r²SCAN predicts that cubic ordered Hf0.75Zr0.25N (Pm-3m) has a lattice constant a of 4.530 Å.
GGA-PBEsol gives trigonal Na2SrSe2 (P-3m1) a volume of 27 Å3/atom.
r²SCAN gives RhInSn (F-43m) a crystal density of 8.86 g/cm³, a cohesive energy E_c of 4.11 eV per atom and an electronic density of states at the Fermi level N(E_F) of 0.47 per eV per atom.
GGA-PBEsol predicts that monoclinic ordered In0.625Ga0.375Te (C2) (+0.75% shear strain between [100] and [010]) has a strain energy of 0.094 meV/atom and a stress in shear of 0.136 GPa.
PET-OMAD-S (machine-learned potential) gives half-Heusler HfPtGe a polycrystalline longitudinal sound velocity of 4.249 km s⁻¹, a transverse sound velocity v_t of the polycrystalline aggregate of 2.120 km s⁻¹ and a Debye temperature derived from elastic moduli of 265.6 K.
GGA-PBE predicts that rhombohedral LiMnF3 (R3c) has a largest atom-resolved magnetic moment of 4.14 Bohr magnetons, a magnetization of 0.00 T and an E(lowest non-FM order) − E(FM) of -44 meV per magnetic atom.
r²SCAN+rVV10 predicts that KGeAs (P63mc) has a formation enthalpy of -0.4 eV per atom.
r²SCAN+rVV10 gives tetragonal SrBiO2Cl (I41/amd) a theoretical energy gap of 3.8 eV. Experimentally, SrBiO2Cl (Cmcm) has a band gap of 3.5 eV (powder).